First-principles data

At the PBEsol level, AlB2-type titanium diboride in #191 (ε_biax = -4.5% in the (0001) plane, all other strains zero) shows a ρλ product along [001] of 23.18 10⁻¹⁶ Ω m², a strain energy per atom of 87.59 meV atom⁻¹ and an average in-plane normal stress (+ tensile, − compressive) of -41.16 GPa.
According to PBEsol, BeZnSe₂ in #160 has a VRH shear modulus G of 37.31 GPa, an E_VRH of 95.31 GPa, an elastic stiffness constant C11 of 123.9 GPa, an elastic stiffness constant C12 of 44.99 GPa and an elastic stiffness constant C13 of 39.72 GPa.
According to r2SCAN+rVV10, LiRhTiO₄ in #74 has a cell volume per atom of 10.4 Å3/atom.
According to strained cells' levels (r2SCAN, without spin-orbit coupling), Bi₂GeTe₄ in #166 (temperature: 600, bands: hse06, carriers: holes, doping: 19) has a hole deformation potential Ξ_h of 4.7 eV.
At the LDA level, zinc(II) oxide (ε_biax = +2.25% in the (0001) plane) shows a conduction-band effective mass of 0.17 m_0. In the lab, unstrained ZnO (hexagonal, P63mc) shows an electron mass of 0.27 m_e (300 K).
At the r2SCAN+rVV10 level, KSi₂N₃ in #14 shows a net magnetic moment μ of 0.00 μB per atom.
At the evGW0 level, LiBO2 in Pna21 shows a calculated band gap E_g of 11.93 eV. Measurements on LiBO2 (P21/c) find an optical gap of 7.56 eV (vacuum-UV transmission cutoff).
According to harmonic phonons (r2SCAN, with PBEsol+U's Born charges), α-ferric oxyhydroxide has a lowest zone-centre optical mode frequency calculated with r2SCAN (negative if imaginary) of 88 cm^-1, a highest zone-centre mode frequency from r²SCAN, neglecting LO–TO splitting of 3449 cm^-1, a DFT (r2SCAN) frequency of the lowest-lying period-doubling lattice mode (imaginary taken as negative) of 59 cm^-1, a largest-magnitude imaginary frequency in the r2SCAN phonon spectrum (shown as negative, 0 if none) of 0 cm^-1, a highest phonon frequency calculated with r2SCAN of 3535 cm^-1 and a r²SCAN mean phonon frequency of 693 cm^-1. When FeO(OH) (Pnma) is measured, the highest zone-centre phonon is 3082 cm⁻¹ (alpha, orthorhombic goethite, single crystal, 300 K, Raman).
According to DD-RSH-CAM with spin-orbit coupling, γ-CsPbI3 in Pnma has a calculated band gap E_g of 1.76 eV.
According to PBEsol, HoAg2In in Fm-3m has a Hubbard-I promotion energy of an f electron into empty conduction states of 5.6 eV.
According to r2SCAN, for the best-conducting or the mean polarisation, LuOsSi in #62 has a first plasmon energy E_p (best-conducting or mean polarisation) of 19.43 eV.
At the r²SCAN level, platinum (applied [110]–[001] shear of +3.6%) shows an EPC constant λ of 0.696 and an electron MFP at 300 K of 5.228 nm. In experiments on unstrained Pt (Fm-3m), the electron–phonon coupling constant is 0.6 (empirical, from tunnelling, Tc and specific heat).